Computed values

At the r²SCAN+rVV10 level, MnTe2S6 [#12] shows a theoretical min. direct gap of 0.39 eV and a theoretical band gap with SOC of 0.13 eV.
According to r2SCAN, the (0001) surface of As2Te2S [R-3m] (against: water) has a surface ionisation energy I at the semilocal level of 4.92 eV and a surface χ (semilocal DFT) of 4.11 eV.
At the r2SCAN level, TaNb2W [P4/mmm] shows an interband contribution to ε2 at 3 eV of 20 and an interband contribution to ε2 at 5 eV of 21.
According to r²SCAN with HSE06 band edges, substitutional N on the O site in SrAl2Sb2O7 [#155] (18f site at (-0.0, 0.61, 0.07)) has an emission FWHM at 300 K for electron capture in charge state 0 of 0.62 eV.
At the PBEsol level, Ba2TlNbO6 [R-3] shows an enthalpy of formation of -2.45 eV per atom.
At the r2SCAN level, Sc2RhCuAl4 [#38] shows an enthalpy of formation of -0.70 eV per atom.
According to r²SCAN+U, AlVO3 [#2] has an electron effective mass in a direction tilted 39 degrees from the perpendicular to the ab plane of 3.5 m0 and an electron effective mass along a direction 40° from [001] of 23 m0.
At the r2SCAN level, NbMnB2 [#62] (remark: metallic, and in good metals electrons carry most of the heat) shows a Pugh's ratio B/G of 1.43, a longitudinal sound velocity of 8.31 km s⁻¹, a shear-wave speed cs of 5.00 km s⁻¹, an average acoustic velocity of 5.53 km s⁻¹, a Debye temp. of 768 K and a κ_min of 2.2 W/(m·K).
According to r²SCAN+D3, C14 Laves phase HfMn2 has a V/N of 15.6 A^3/atom. Experimentally, HfMn2 (P63/mmc) has a volume of 14.79 Å³/atom (diffraction).
According to r2SCAN, a Mg–O defect pair (Mg_Si–O_i) in β-silicon nitride (remark: the host may rearrange around Mg_Si–O_i(-4); Mg_Si–O_i(-4) may not be converged; Mg_Si–O_i can rearrange into a lower defect; the host may rearrange around O_i(-2)) has an association energy ((Mg_Si–O_i)′′′′ from Mg_Si′′ + O_i′′, positive = bound) of -1.28 eV.
At the r2SCAN level, La2IrO5 [I4/m] (at 10 GPa) shows a lattice parameter along the a axis of 8.977 Å, a unit-cell parameter c of 5.509 Å, a theoretical density of 8.229 g cm⁻³, a ⟨dNN⟩ of 2.076 Å, a shortest Ir nearest-neighbour distance of 1.916 Å and a longest Ir bond length in the first coordination shell of 1.916 Å.
According to r2SCAN, CuHPO3·2H2O [#19] has a c-axis hole mass mh,c of 3.3 m0.
According to r²SCAN + spin-orbit coupling, CrO3 (chromium(VI) oxide) [#38] has a spin splitting ΔEVB of 8 meV, a conduction-band spin splitting of 2 meV and a conduction-band spin-splitting coefficient α of 0.17 eV Å.
At the r2SCAN level, CuSnO(AsO4) [C2/c] shows a solar absorptance of an opaque sample of 87 %, a daylight transmittance of a 10 nm film of 87 %, an energy width ΔE of the hyperbolic window of 0.00 eV and a ⟨ε2^inter⟩ (800–2500 nm) of 2.7.
At the r²SCAN+rVV10 level, RbSH (rubidium hydrogen sulfide) [#11] shows a high-frequency edge of the phonon DOS of 2649 cm-1, an average phonon frequency of 433 cm-1, a Debye temperature ΘD based on the mean phonon frequency ⟨ω⟩ of 831 K, a largest gap in the phonon spectrum of 2227 cm-1, a zero-point vibrational energy of 80.6 meV per atom and a specific isochoric heat capacity cv at T = 298 K of 0.524 J/g·K.
According to r2SCAN, Sc2MgIr4Al [#123] has a σ_abs/V for a small spherical nanoparticle in water at λ = 400–700 nm of 19 μm²/μm³ and a σ_abs/V for a small spherical nanoparticle in water at λ = 700–1350 nm of 5.0 μm²/μm³.